## amorphous In8Ga5Te87
r2SCAN+rVV10 results
remark: a learned potential made the glass; this method failed its lab check; its conductivities tend to be low
Allen–Feldman thermal conductivity κAF at 300 K: 0.132 W/mK
300 K thermal diffusivity: 0.117 mm²/s

## Mg₃HgZn₄Se₈ [P3m1, #156], -3% biaxial strain parallel to (0001)
PBEsol results
cell volume per atom: 23.7 Å^3/atom

## BaHfV2O8 [P-3m1]
HSE06 results
theoretical smallest direct gap: 4.69 eV
theoretical Eg (with SOC): 4.65 eV
theoretical spin-orbit-corrected direct band-gap energy: 4.65 eV

## Ti₂ReOs [Fm3̄m, #225]
r2SCAN results
per-atom electron population of the occupied Ti(3d) states: 2.9
band center ε_3d − EF of occupied Ti states: -2.12 eV
per-atom electron population of the occupied Re(5d) states: 6.1
band center ε_5d − EF of occupied Re states: -2.10 eV
per-atom electron population of the occupied Os(5d) states: 7.0
band center ε_5d − EF of occupied Os states: -2.69 eV

## Mg₄VN₄(010) surface [P1̄, #2], top layer Mg, then Mg and 2 N, from the bulk band edges
HSE06 results
surface electron affinity: 4.09 eV

## W₆Fe₇ μ phase
r2SCAN+rVV10 results
ρ: 14.56 g/cc
cohesive energy Ec: 6.41 eV/atom
total density of states (TDOS) at EF: 0.87 per eV per atom

## ScNi₃H(101̄3) surface [P6₃/mmc, #194], NSP calculation
r2SCAN results
surface energy σ: 1.93 J/m2

## a-Ge-Te-Se (29 at.% Te and 23 at.% Se, balance Ge)
r2SCAN+rVV10 results
remark: a learned potential made the glass
mass density: 5.225 g/cc
Young's modulus E: 29.6 GPa
average atomic coordination: 2.95
average distance between bonded atoms: 2.629 Å
formation energy: -0.0225 eV/atom

## amorphous Si45Zn29Ti16Al10 oxide
r2SCAN results
remark: a learned potential made the glass
ε(0): 8.343

## Eu [Im-3m]
HSE06 results
remark: in the listed cell's axes, as a mean over any domains of the calculated Cmme structure
c11: 18.0 GPa
c12: 9.59 GPa
c13: 9.59 GPa
c33: 18.0 GPa
c44: 16.0 GPa
c66: 16.0 GPa

## Li₂AcAlO₄ [I4̄2m, #121]
r2SCAN shifted to the HSE06 gap + SOC results
ordinary refractive index at 589 nm: 1.82
refractive index at 589 nm for light polarized along c: 1.85

## CaCo₅Ge₃ [Cmcm, #63]
r2SCAN results
plasma energy ħω_p: 2.97 eV
RMS Fermi velocity: 3.22 ×10⁵ m/s
ρ0λ product: 20.2 ×10⁻¹⁶ Ω m²
minimum plasma energy ħω_p: 2.15 eV
highest plasma frequency ωp in any direction: 3.96 eV
ρλ along the most favorable axis: 10.8 ×10⁻¹⁶ Ω m²

## NaAgPdCl₆ [P4₂nm, #102]
r2SCAN results
electron density-of-states effective mass: 1.5 m0
effective density of states at the conduction band edge at 300 K: 4.6e+19 per cm³
CB1–CB2 separation: 0.00 eV
hole effective mass: 4.4 m0
valence band DOS mass: 12 m0
Nv at 300 K: 1.1e+21 per cm³

## Tl₂HgSnSe₄ [I4̄2m, #121], hole carriers
r2SCAN + SOC results
remark: The undoped crystal's own electrons and holes change the coefficient by 10 μV/K or more up to 10¹⁹ per cm³ at 900 K, and the second set's often at heavier doping and lower temperature too. Those values hang on the gap, and on giving electrons and holes the same relaxation time. r2SCAN usually makes a gap too narrow. HSE06 gives these bands a gap of 0.91 eV
thermopower at 600 K for a doping level of 1e+18 cm⁻³: 508 μV K⁻¹
thermopower at 600 K for a doping level of 1e+19 cm⁻³: 314 μV K⁻¹
thermopower at 600 K for a doping level of 1e+20 cm⁻³: 136 μV K⁻¹
thermopower at 600 K for a doping level of 1e+21 cm⁻³: 35 μV K⁻¹

## Hf₂Mn₁₂P₇ [P6̄, #174]
r2SCAN results
remark: the magnetic order is undecided
net spin moment: 0.00 μ_B/atom

## P₂Te₂O₉ [Cc, #9], mobile electrons
HSE06 + SOC results
remark: The electrons are so heavy that they may hop rather than move in bands, which the calculation assumes
largest ratio of power factor to scattering time at 300 K: 5.9 ×10¹⁰ W/(m K² s)
largest ratio of power factor to scattering time at 600 K: 9.6 ×10¹⁰ W/(m K² s)
largest ratio of power factor to scattering time at 900 K: 9.7 ×10¹⁰ W/(m K² s)

## brookite titanium(IV) oxide, neutral oxygen vacancy (VO), O-rich chemical potential, lattice site 8c, frac. coords. [0.18, 0.51, 0.35]
r2SCAN results
unrelaxed E_form: 5.80 eV
total magnetic moment change ΔM: 0.0 Bohr magnetons

## ScTaNb4 [P-1]
r2SCAN results
per-atom electron population of the occupied Sc(3d) states: 1.8
band center ε_3d − EF of occupied Sc states: -1.33 eV
per-atom electron population of the occupied Ta(5d) states: 3.9
band center ε_5d − EF of occupied Ta states: -1.73 eV
per-atom electron population of the occupied Nb(4d) states: 4.3
band center ε_4d − EF of occupied Nb states: -1.65 eV

## AgBS2 [C2/c], -2% biaxial strain in the (001) plane
rVV10 results
min. optical phonon freq. at Γ (imag. as negative): 47.30 1/cm

## BiMnO2F [Cm]
HSE06 results
mean AM spin splitting at the HSE06 level: 0.048 eV

## TiNbB3 [Cmcm]
r2SCAN results
compression modulus: 267 GPa

## CrMnRh₄Al₂ [P4/mmm, #123]
r2SCAN results
logarithmic volume derivative of the magnetic moment: 0.54
bulk modulus of elasticity: 202 GPa

## Cu₂CdMn(AsO₄)₂ [C2/m, #12]
r2SCAN+U results
theoretical electronic band gap: 0.74 eV

## rock-salt rubidium bromide [Fm3̄m, #225]
rVV10 results
cell volume per atom: 40.4 Å^3/atom
measured: volume 40.65 Å³/atom (diffraction)